DFT results

Calculations on Ca4TeSF4 [C2/m] with DFT-PBEsol (remark: without LO-TO splitting) yield a highest-frequency Γ mode without LO–TO splitting of 333 cm^-1.
With DFT-PBEsol, we obtain for W2GeSi3 [P4/mmm] (remark: without LO-TO splitting) a highest-frequency Γ mode without LO–TO splitting of 431 cm^-1.
Calculations on Ge (germanium) [P43212] (under +3.38% shear between [110] and [001]) with DFT-PBEsol (remark: without LO-TO splitting) yield a highest-frequency Γ mode without LO–TO splitting of 283 cm^-1. Measurements on unstrained Ge (diamond, Fd-3m) find a highest zone-centre phonon of 300.7 cm⁻¹ (single crystal, 298 K, Raman scattering).
With DFT-PBEsol, we obtain for Hf3Ba4O10 [I4/mmm] (P = 2 GPa) (remark: without LO-TO splitting) a highest-frequency Γ mode without LO–TO splitting of 723 cm^-1.
With DFT-r2SCAN, we obtain for TiAg2TeO6 [R3] (remark: without LO-TO splitting) a highest-frequency Γ mode without LO–TO splitting of 669 cm^-1.
Calculations on GeSiCSn [Cc] (P = 5 GPa) with DFT-r2SCAN (remark: without LO-TO splitting) yield a highest-frequency Γ mode without LO–TO splitting of 777 cm^-1.
With vdW-DF-cx, we obtain for NbPt2 [P6/mmm] (at 12 GPa) (remark: without LO-TO splitting) a highest-frequency Γ mode without LO–TO splitting of 210 cm^-1.
With r2SCAN+U, we obtain for gamma-cobalt orthosilicate (remark: without LO-TO splitting) a highest-frequency Γ mode without LO–TO splitting of 836 cm^-1. As measured, Co2SiO4 (Fd-3m) has a highest zone-centre phonon of 838 cm⁻¹ (Raman).
With r2SCAN+U, we obtain for NiMnO3H [Cmc21] (remark: without LO-TO splitting) a highest-frequency Γ mode without LO–TO splitting of 2969 cm^-1.
Calculations on GaV [Cmcm] (biaxially strained by -0.75% in the (001) plane) with DFT-r2SCAN (remark: without LO-TO splitting) yield a highest-frequency Γ mode without LO–TO splitting of 324 cm^-1.
Calculations on HgCdMg2Te4 [P3m1] (biaxially strained by -2% in the (0001) plane) with DFT-r2SCAN (remark: without LO-TO splitting) yield a highest-frequency Γ mode without LO–TO splitting of 276 cm^-1.
Calculations on GaRuZn [Cmcm] with DFT-PBEsol (remark: without LO-TO splitting) yield a highest-frequency Γ mode without LO–TO splitting of 260 cm^-1.
With DFT-PBEsol, we obtain for PbSi6C7 [I-4m2] (remark: without LO-TO splitting) a highest-frequency Γ mode without LO–TO splitting of 892 cm^-1.
With optB88-vdW, we obtain for Sc2AsTe [P63/mmc] (-3% biaxial strain in the (0001) plane) (remark: without LO-TO splitting) a highest-frequency Γ mode without LO–TO splitting of 272 cm^-1.
Calculations on AlZn3Y2 [Cm] with PET-OMAD-S (machine-learned potential) (remark: without LO-TO splitting) yield a highest-frequency Γ mode without LO–TO splitting of 298 cm^-1.
With DFT-r2SCAN, we obtain for V2O2CN2 [P-3m1] (remark: without LO-TO splitting) a highest-frequency Γ mode without LO–TO splitting of 2130 cm^-1.
With DFT-PBEsol, we obtain for WMgSe4 [P2/c] (remark: without LO-TO splitting) a highest-frequency Γ mode without LO–TO splitting of 268 cm^-1.
With DFT-r2SCAN, we obtain for scheelite-type BiLiF4 (remark: without LO-TO splitting) a highest-frequency Γ mode without LO–TO splitting of 448 cm^-1.
With DFT-r2SCAN, we obtain for MnV2 [I4/mmm] (biaxially strained by -0.5% in the (110) plane) (remark: without LO-TO splitting) a highest-frequency Γ mode without LO–TO splitting of 373 cm^-1.
With DFT-r2SCAN, we obtain for Ba5O13P3 [P63/m] (remark: without LO-TO splitting) a highest-frequency Γ mode without LO–TO splitting of 1071 cm^-1.
With DFT-r2SCAN, we obtain for Al2Cu2SeS3 [C2] (remark: without LO-TO splitting) a highest-frequency Γ mode without LO–TO splitting of 437 cm^-1.
Calculations on Pa2N3Cl [C2/m] with r2SCAN+rVV10 (remark: without LO-TO splitting) yield a highest-frequency Γ mode without LO–TO splitting of 686 cm^-1.
With N12, we obtain for GaHg2CuTe3S [Cm] (biaxially strained by +3.6% in the (001) plane) (remark: without LO-TO splitting) a highest-frequency Γ mode without LO–TO splitting of 285 cm^-1.
With PET-OMat-S+D3(BJ) (machine-learned potential), we obtain for BeZnTe2 [Pmn21] (remark: without LO-TO splitting) a highest-frequency Γ mode without LO–TO splitting of 500 cm^-1.
With DFT-PBEsol, we obtain for GeSiS2Se2 [C2] (remark: without LO-TO splitting) a highest-frequency Γ mode without LO–TO splitting of 513 cm^-1.
Calculations on B2 rubidium chloride with r2SCAN+rVV10 (remark: without LO-TO splitting) yield a highest-frequency Γ mode without LO–TO splitting of 116 cm^-1. When RbCl (Fm-3m) is measured, the highest zone-centre phonon is 118 cm⁻¹ (film, far-infrared transmission).
With DFT-r2SCAN, we obtain for CuAuAl4 [I422] (remark: without LO-TO splitting) a highest-frequency Γ mode without LO–TO splitting of 308 cm^-1.
With DFT-PBEsol, we obtain for Hg4Se3S [Amm2] (P = 4 GPa) (remark: without LO-TO splitting) a highest-frequency Γ mode without LO–TO splitting of 282 cm^-1.
Calculations on ZnAg2Mg [Fm-3m] with DFT-PBEsol (remark: without LO-TO splitting) yield a highest-frequency Γ mode without LO–TO splitting of 248 cm^-1.
Calculations on RuLiF6 [R-3] with DFT-HSE06 (remark: without LO-TO splitting) yield a highest-frequency Γ mode without LO–TO splitting of 690 cm^-1.
With DFT-PBEsol, we obtain for LiMgAs [F-43m] (remark: without LO-TO splitting) a highest-frequency Γ mode without LO–TO splitting of 321 cm^-1.
Calculations on Ni2CaO4 [P2/c] with r2SCAN+U (remark: without LO-TO splitting) yield a highest-frequency Γ mode without LO–TO splitting of 667 cm^-1.